DFT results

AlB2-type ZrB₂ by r2SCAN meta-GGA => resistivity from phonons at 300 K (in the basal plane) 4.873 μΩ cm, resistivity from phonons at 300 K (along c) 5.948 μΩ cm, electron-phonon coupling constant λ 0.127, electrons' mean free path at 300 K 47.13 nm [experimental value: resistivity 10 μΩ cm (AlB2-type hexagonal, ceramic, 300 K, four-probe ac resistivity), resistivity 9.2 μΩ cm (hexagonal)]